Computed values

LaAgCdSb2 (space group P3m1) | DFT (r2SCAN) | lowest optical phonon frequency at Γ (imaginary shown as negative) 42.58 cm^-1
Mo0.75W0.25S2 on HfSe2 | r2SCAN+rVV10 | interface binding energy 15.6 meV Å⁻² | d_int 3.43 Å | interface dipole potential step 0.00517 eV
K2HfTe3 (space group C2/m) | DFT (r2SCAN) | ΔEf -1.2 eV per atom
L11 PdAg (space group R-3m) | MS-B86bl | density of states within about 0.4 eV of the Fermi energy 0.968 states/eV per atom
RePt2SSe5 (space group P3m1) | r2SCAN+rVV10 (remark: doubtful) | incompressibility 43 GPa
TiCl3 (space group C2/c), at 600 K | r2SCAN+U+rVV10 | 50% quantile of the κL-weighted phonon frequency distribution 53 cm^-1 | 90% quantile of the κL-weighted phonon frequency distribution 137 cm^-1
gamma-CuI (space group F-43m) | DFT (PBEsol) | mean atomic volume 26 Å³ per atom [experiment: volume = 27.74 Å³/atom (diffraction)]
PS (space group P2_1/c) | r2SCAN+rVV10 | computed band gap Eg 2.5 eV
SrV4O10 (space group P-1) | r2SCAN+U | magnetization M 0.1 μB/atom
Sc10Ge4N3 (space group I4/mmm) | DFT (r2SCAN) | ratio of absorption cross-section to particle volume for a small sphere suspended in water at wavelengths of 400 to 700 nm 15 μm²/μm³ | ratio of absorption cross-section to particle volume for a small sphere suspended in water at wavelengths of 700 to 1350 nm 8.6 μm²/μm³
HfTiAl6 (space group P4/mmm) | DFT (r2SCAN) | magnetization M 0.0 μB/atom
RbCdAsF6 (space group P312) | r2SCAN + SOC | spin-orbit-induced spin splitting in the valence band 3 meV | conduction-band spin splitting Δc 80 meV
Zr2Mo2C3 (space group R-3m) | r2SCAN+rVV10 | computed band gap Eg 0.0 eV
AuTe2S (space group P-1) | r2SCAN+rVV10 | unscreened Drude plasma energy 3.01 eV | smallest principal value of unscreened ħω_p 1.82 eV | position of the lowest plasmon resonance 17.32 eV | solar-weighted absorptance of an optically thick sample 50 % | luminous transmittance of a 10 nm thick film 23 % | spectral extent of optical hyperbolicity 0.00 eV
BeZnSi2P4 (space group I-4), Si antisite on the Be site (Si_{Be}), under the most favorable growth conditions for the defect | r2SCAN with HSE06 band edges (remark: further charges may be stable) | formation energy in the +2 charge state with the Fermi level at the valence band maximum -1.41 eV | formation energy in the +1 charge state with the Fermi level at the valence band maximum -0.01 eV
Sn3PtS7Te (space group R3m), +1% uniaxial strain along [0001] | DFT (PBEsol) | directional harmonic mean hole mass ⟨1/mh*⟩⁻¹ 0.811 m₀ | strain-induced change in total energy 0.641 meV atom⁻¹ | uniaxial stress σ (positive in tension) 0.904 GPa
Cs4SnGe3Cl12 (space group Im-3m) | r2SCAN+rVV10 | Cs-site Vzz 1.24 ×10²¹ V/m² | Cs-site field-gradient asymmetry parameter 0.00 | magnitude of the Cs quadrupole coupling constant 0.103 MHz | highest-frequency Cs NQR line 0.022 MHz | Sn-site Vzz 0.00 ×10²¹ V/m² | Ge-site Vzz -2.21 ×10²¹ V/m²
gadolinium chromate(V) (GdCrO4), thin (110)-oriented layer, approximately 10 Å thick, with S on the outermost O sites | hybrid DFT (HSE06) | magnetization M 1.3 μB/atom
BeSe(110)/cubic ZnS(110) stack | hybrid DFT (HSE06) (remark: this method missed its lab check) | Ec(BeSe) - Ec(ZnS) 0.40 eV
CaNi2GeP (space group I4mm) | DFT (r2SCAN) | DOS at the Fermi level 0.58 per eV per atom
Pt9InSn2 (space group P4/mmm) | DFT (r2SCAN) | incompressibility 222 GPa
YSe2 (space group P4/nmm) | DFT (r2SCAN) | ωp,mid/ωp,max (principal values) 1 | flat-surface absorptance averaged over the solar spectrum 47 % | −ε1/ε2 at 1064 nm 5.83 | reflectance at 1064 nm 72 % | difference in reflectivity between polarization directions at a wavelength of 1064 nm 69 points
La5Ga2Te (space group I4/mcm) | DFT (r2SCAN) | C11 77.3 GPa | C12 16.7 GPa | C13 33.2 GPa | C33 54.5 GPa | C44 21.0 GPa
Ca2ZrVO6 (space group P2_1/c) | r2SCAN+U | magnetization M 0.1 μB/atom